DFT results

When SmSbTe(100) [P4/nmm] (terminated by half a plane of SmSbTe, with SmSbTe beneath) is calculated with r2SCAN+rVV10, the outer atoms move out from slab middle (Sm) is -0.38 Å, the outer atoms move out from slab middle (Sb) is -0.11 Å and the outer atoms move out from slab middle (Te) is 0.10 Å.
We ran HSE06 on AuNi4Hf [F-43m] (remark: without LO-TO splitting) and found that its top optical phonon is 372 cm-1.
When La5Sn3O [P63/mcm] is calculated with LDA, the density of states within about 0.4 eV of the Fermi level is 0.682 states/eV per atom.
We ran PBEsol+DMFT at 600 K on MnCoO3 [R-3] and found that its magnetic ions' share of the states at the poorer edge of the gap by DMFT, taken as 0 if there is no gap or a wide band sets it is 17 % and its mean lasting moment of the Mn atoms by DMFT is 2.96 μB.
We ran r²SCAN on MnYSrS4 [P-1] and found that its mean Bader basin volume (Sr) is 18.9 Å³, its mean Bader basin volume (Y) is 14.7 Å³, its mean Bader basin volume (Mn) is 11.5 Å³ and its mean Bader basin volume (S) is 29.7 Å³.
We ran r2SCAN+U on ScCrTeO6 [P-31c] (at 600 K) and found that its median free path (heat carriers) is 24 nm, its median speed (heat carriers) is 3.7 km/s and its median lifetime (heat carriers) is 5.6 ps.
When Sm2BaS4 [Pnma] is calculated with r2SCAN+rVV10, the nearest neighbours (Sm–S) is 2.75 Å and the nearest neighbours (Ba–S) is 3.20 Å.
When a Pm-3m CsBr(110)/P21/m TiS3(001) junction is calculated with r2SCAN+rVV10, the work of separation is 0.299 J/m², the shortest distance across is 3.66 Å and the interface dipole is -0.192 eV.
When Fm-3m NiSi2(111) on Pnma ThS2(001) is calculated with r2SCAN+rVV10, the shortest distance across is 2.23 Å and the interface dipole is 0.36 eV.
When Sn4IrLi(001) [I4/mcm] (terminated by half a plane of Li, with 2 Sn beneath) is calculated with r²SCAN, the outer atoms move out from slab middle (Li) is -0.18 Å.
When glassy SnO2-ZnO (molar ratio 70:30) is calculated with r2SCAN+rVV10 (remark: a learned potential made the glass), the harmonic heat capacity (500 K) is 0.465 J/(g K) and the harmonic heat capacity (600 K) is 0.480 J/(g K).
When In2La5 [C2/c] is calculated with r²SCAN, the bulk modulus is 36 GPa.
Experiment gives Fe2Sc (P63/mmc) a net moment of 0.967 μB/atom (at 4.2 K, by magnetometry). We ran r²SCAN on Fe2Sc [Fd-3m] and found that its net moment is 1.11 μB/atom.
We ran r2SCAN+U on AlNiAgF6 [P-31c] (at 300 K) and found that its frequency below which heat is carried (50%) is 59 cm-1 and its frequency below which heat is carried (90%) is 249 cm-1.
When Ca5Si2N6 [C2/m] is calculated with PBEsol, the calculated band gap is 2.44 eV.
When Ba2MgBiAs [Cmc21] (at 300 K) is calculated with r2SCAN+rVV10, the median speed (heat carriers along the worst direction) is 1.2 km/s and the median lifetime (heat carriers along the worst direction) is 26 ps.
When the Mössbauer hyperfine parameters of 119Sn in SnSbO2Br [Cmcm] is calculated with r²SCAN, the isomer shift against CaSnO3 or SnO2 (Sn) is 4.08 mm/s, the quadrupole splitting (Sn) is 0.41 mm/s, the field gradient Vzz (Sn) is -4.90 ×10²¹ V/m² and the field gradient's asymmetry (Sn) is 0.07.
We ran r2SCAN+rVV10 with HSE06 band edges on the TaSe2/phosphorene monolayer junction (remark: this method failed a lab check: a barrier's change between two contacts, against spectra) and found that its electron barrier is 1.30 eV and its hole barrier is 0.216 eV.
When BiIn3 [I4/mmm] is calculated with r2SCAN+rVV10, the nearest neighbours (In–Bi) is 3.36 Å and the nearest neighbours (In–In) is 3.36 Å.
We ran r2SCAN+rVV10 on LaO4N [Pcca] and found that its isochoric specific heat at 298 K is 0.469 J/(g K).
When TlAsF4 [C2] is calculated with HSE06+BSE, the binding energy of the lowest direct exciton is 1.324 eV, the energy of the lowest bright exciton is 4.492 eV and the refractive index at 589 nm with excitons is 1.844.
When IrGaSe3 [C2/m] is calculated with r2SCAN+rVV10, the bulk modulus is 88 GPa.
When Er2MgGe2 [P4/mbm] is calculated with r²SCAN, the plasma energy is 2.8 eV, the root mean square Fermi speed is 0.53 ×10⁶ m/s, the coupling weighted logarithmic mean phonon energy is 16 meV, the coupling weighted root mean square phonon energy is 18 meV, the lambda times mean square phonon energy is 65 meV² and the phonon energy below which half of lambda lies is 16 meV.
We ran r²SCAN on Au9Mg2 [C2/m] and found that its states at the Fermi level is 0.25 per eV per atom.
When BiK2RbCs3As [P3m1] is calculated with r²SCAN, the lattice constant a is 6.161 Å, the lattice constant c is 11.73 Å, the density is 3.644 g/cm³ and the mean distance to the nearest neighbour is 3.670 Å.
When Li2K2SSe [P4mm] is calculated with r²SCAN (remark: doubtful), the hole mass (harmonic mean over directions) is 1.123 m_e.
When TaNpCsO6 [Imma] is calculated with r2SCAN+U, the nearest neighbours (Ta–O) is 1.95 Å, the nearest neighbours (Np–O) is 2.04 Å and the nearest neighbours (Cs–O) is 3.32 Å.
We ran r²SCAN on Li3H3I2ClBr3 [Cm] and found that its mean electronic relative permittivity is 2.811 and its long-wavelength refractive index (mean over directions) is 1.676.
When hole carriers in Ba2S3 [I41md] is calculated with r2SCAN+SOC, the highest power factor over relaxation time (300 K) is 14 ×10¹⁰ W/(m K² s), the highest power factor over relaxation time (600 K) is 22 ×10¹⁰ W/(m K² s) and the highest power factor over relaxation time (900 K) is 25 ×10¹⁰ W/(m K² s).
When the point defect F_i in SnCaF6 [R-3] is calculated with r2SCAN with HSE06 band edges, the zero phonon line (electron capture at charge 0) is 5.18 eV and the mean phonon energy (electron capture at charge 0) is 50 meV.
When Zn5Ag5Ba2 [Amm2] is calculated with r²SCAN, the elastic constant (C44) is 13.9 GPa, the elastic constant (C55) is 24.2 GPa and the elastic constant (C66) is 22.5 GPa.
When PtSbSe [P213] is calculated with PBEsol+SOC, the superconducting temperature at other mu star (0.10) is 1.3 K and the superconducting temperature at other mu star (0.16) is 0.36 K.